When Li2SnSTe2 (P3m1) is calculated with rev-vdW-DF2 (remark: without LO-TO splitting), the highest optical phonon frequency at Γ is 266 cm-1.

When SbOF3 (P2_12_12_1) is calculated with r²SCAN (remark: without LO-TO splitting), the highest optical phonon frequency at Γ is 891 cm-1.

We ran rev-vdW-DF2 on SrCu2Te2 (I4/mmm) (uniaxial strain ∥ [100]: -2.4%) (remark: without LO-TO splitting) and found that its highest optical phonon frequency at Γ is 144 cm-1.

We ran optPBE-vdW on Ag2HgGeS3Te (Cm) (remark: without LO-TO splitting) and found that its highest optical phonon frequency at Γ is 335 cm-1.

When HfS3 (P21/m) (+5.4% shear strain between [100] and [010]) is calculated with r2SCAN+D3(BJ) (remark: without LO-TO splitting), the highest optical phonon frequency at Γ is 534 cm-1. Experiment gives unstrained HfS3 (monoclinic P2_1/m, P21/m) a highest zone-centre phonon of 524 cm⁻¹ (single crystal, 300 K, Raman).

When α-PbO2-type calcium chloride is calculated with PET-OMAD-S (machine-learned potential) (remark: without LO-TO splitting), the highest optical phonon frequency at Γ is 249 cm-1.

We ran r2SCAN+U on MgMn2WO6 (P2_1/c) (remark: without LO-TO splitting) and found that its highest optical phonon frequency at Γ is 811 cm-1.

We ran r²SCAN on CuMgAs2O7 (P21/c) (remark: without LO-TO splitting) and found that its highest optical phonon frequency at Γ is 963 cm-1.

We ran r2SCAN+U on SrMoF7 (P21) (remark: without LO-TO splitting) and found that its highest optical phonon frequency at Γ is 641 cm-1.

When Y2Ni5Si2 (P4/mmm) is calculated with PBEsol (remark: without LO-TO splitting), the highest optical phonon frequency at Γ is 405 cm-1.

We ran r²SCAN on Ta2Sn (P6_3/mmc) (remark: without LO-TO splitting) and found that its highest optical phonon frequency at Γ is 220 cm-1.

When SrCa2V2O8 (R-3) is calculated with r²SCAN (remark: without LO-TO splitting), the highest optical phonon frequency at Γ is 902 cm-1.

When In2ZrS3 (P21/m) is calculated with r2SCAN+rVV10 (remark: without LO-TO splitting), the highest optical phonon frequency at Γ is 326 cm-1.

We ran PET-MAD-S 1.6 (machine-learned potential) on Ir3Pd5 (C2/c) (remark: without LO-TO splitting) and found that its highest optical phonon frequency at Γ is 230 cm-1.

When Mg2FePtO6 (R3) is calculated with r2SCAN+U (remark: without LO-TO splitting), the highest optical phonon frequency at Γ is 655 cm-1.

When ordered MgS0.25Se0.25Te0.5 (P3m1) is calculated with MACE-MPA-0 (machine-learned potential) (remark: without LO-TO splitting), the highest optical phonon frequency at Γ is 350 cm-1.

When SrAu2O4 (I41/a) is calculated with r²SCAN (remark: without LO-TO splitting), the highest optical phonon frequency at Γ is 624 cm-1.

When TlSe-type In0.5Ga0.5Te (I4/mcm) is calculated with r2SCAN+rVV10 (remark: has imaginary modes; without LO-TO splitting), the highest optical phonon frequency at Γ is 227 cm-1.

We ran r²SCAN on holmium hydride oxide (F-43m) (remark: without LO-TO splitting) and found that its highest optical phonon frequency at Γ is 1120 cm-1.

When bromine pentafluoride (Cmc2_1) (external pressure of 4.5 GPa) is calculated with r2SCAN+D3(BJ) (remark: without LO-TO splitting), the highest optical phonon frequency at Γ is 698 cm-1.

When GaAlB3N5 (R3m) (external pressure of 20 GPa) is calculated with HSE06 (remark: without LO-TO splitting), the highest optical phonon frequency at Γ is 1323 cm-1.

We ran PET-OMat-S (machine-learned potential) on Pb2Ge3SeTe4 (Imm2) (remark: without LO-TO splitting) and found that its highest optical phonon frequency at Γ is 166 cm-1.

When BaLa2Hg3 (P4/mmm) is calculated with HSE06 (remark: without LO-TO splitting), the highest optical phonon frequency at Γ is 93 cm-1.

When ordered Al0.5Ga1.5S3 (P1) is calculated with B3LYP (remark: without LO-TO splitting), the highest optical phonon frequency at Γ is 484 cm-1.